Simulation summary

r2SCAN predicts that La5MgIn3 (P63/mcm) has a net spin moment of 0.00 μ_B/atom.

r2SCAN+rVV10 predicts that Rb3Cu2Cl7 (Ccce) has a V/N of 25.8 Å^3/atom. When Rb3Cu2Cl7 (Ccce) is measured, the volume is 26.95 Å³/atom (diffraction).

r2SCAN+rVV10 predicts that monoclinic SrPd₂F₆ (C2/m) has an electron effective mass along b of 0.31 m_0, an electron mass 2° off the ab-plane normal of 3.4 m_0 and an electron mass 2° off the a-axis of 5.8 m_0.

r2SCAN predicts that monoclinic Y₄Ni₂Ag₅ (P2/m) (remark: metallic, and in good metals electrons carry most of the heat) has a B/G of 3.34, a longitudinal sound velocity vL of 3.81 km/s, a vt of 1.76 km/s, a vm of 1.98 km/s, a Debye temperature θD of 214 K and a theoretical minimum κL of 0.53 W m-1 K-1.

r2SCAN predicts that cubic LaCu₇O₁₂ (Im3̄) (temperature: 600 K) has an isotopically pure lattice thermal conductivity of 8.4 W m-1 K-1, an isochoric volumetric heat capacity of 3.97 MJ/(m³ K), a heat-capacity-weighted relative anharmonic linewidth (% of phonon frequency) of 2.0 and a cubic anharmonicity of the forces at classical thermal amplitudes as a percentage of the harmonic term of 20.

PBEsol+DMFT gives cubic WCo₂Al (Fm3̄m) (in the TaCo₂Al lattice) a maximum PM-phase persistent d-shell moment of 0.606 μ_B, a maximum instantaneous local moment of a d shell of 1.496 μ_B and a quasiparticle mass enhancement factor m*/mb of 1.907.

r2SCAN+rVV10 predicts that Pbcn W2C(111) on I41md TaP(103) has an ideal work of separation of 3.58 J m-2, a shortest interfacial contact distance of 2.33 Å and a contact potential difference (CPD) of -0.56 eV.

r2SCAN predicts that a random mixed crystal of ScV₀.₇₅As₀.₂₅O₄ (I4₁/amd) has a formation energy per atom of -2.97 eV atom⁻¹.

r2SCAN+rVV10 gives a tetragonal Rb₄O(1 0 0) slab (I4/mmm) a surface energy γ of 0.13 J m-2.

r2SCAN gives monoclinic AgSeS (P2/m) a Drude plasma frequency of 4.58 eV, a square root of the mean-square Fermi velocity of 6.29 ×10⁵ m/s, a ρ0 × λ of 15.2 ×10⁻¹⁶ Ω m², an ωp,min of 4.27 eV, a ħω_p (max) of 5.05 eV and a ρ0λ along the best axis of 12.6 ×10⁻¹⁶ Ω m².

PBEsol gives h-MgO (P63/mmc) (at 2 GPa) (remark: without LO-TO splitting) a highest-frequency Γ mode without LO–TO splitting of 548 1/cm. In experiments on MgO (rocksalt, Fm-3m) at ambient pressure, the highest zone-centre phonon is 396 cm⁻¹ (single crystal, 300 K, infrared spectroscopic ellipsometry).

r2SCAN predicts that Rh2O3(III)-type diindium trioxide has an optical dielectric constant of 4.58, an ionic dielectric constant ε_ion of 8.25, an optical refractive index of 2.14, a birefringence of 0.025, a below-bandgap Fresnel reflectance of 0.132 and an electronic polarisability of 8.14 Å³ per formula unit. In experiments on In2O3 (Ia-3), the electronic permittivity is 4.08 (single crystal) and the refractive index is 1.9985 (minimum-deviation prism).

r2SCAN+rVV10 gives triclinic C₁₀H₁₃NaO₉ (P1̄) a nearest-neighbour H–O distance of 0.97 Å, a nearest-neighbour H–C distance of 1.08 Å, a nearest-neighbour C–O distance of 1.23 Å, a minimum C–C interatomic distance of 1.47 Å and a nearest-neighbour Na–O distance of 2.27 Å.

DD-r2SCANH+SOC gives monoclinic Sr₂Pb₄I₁₁Br (Pm) a calculated band gap of 2.72 eV.

HSE06 predicts that a nearest-neighbor Mg_Ga–In_Ga pair in monoclinic gallium sesquioxide has a (0/1+) charge transition level above the VBM of 0.49 eV, a (0/1+) charge transition level below the CBM of 3.69 eV, a (1-/0) charge transition level above the VBM of 0.80 eV and a (1-/0) charge transition level below the CBM of 3.38 eV.

r2SCAN+D3(BJ) predicts that orthorhombic sulfurous anhydride (Aea2) (at p = 0.5 GPa) has a hole eff. mass (directional harmonic avg.) of 1.760 m_0.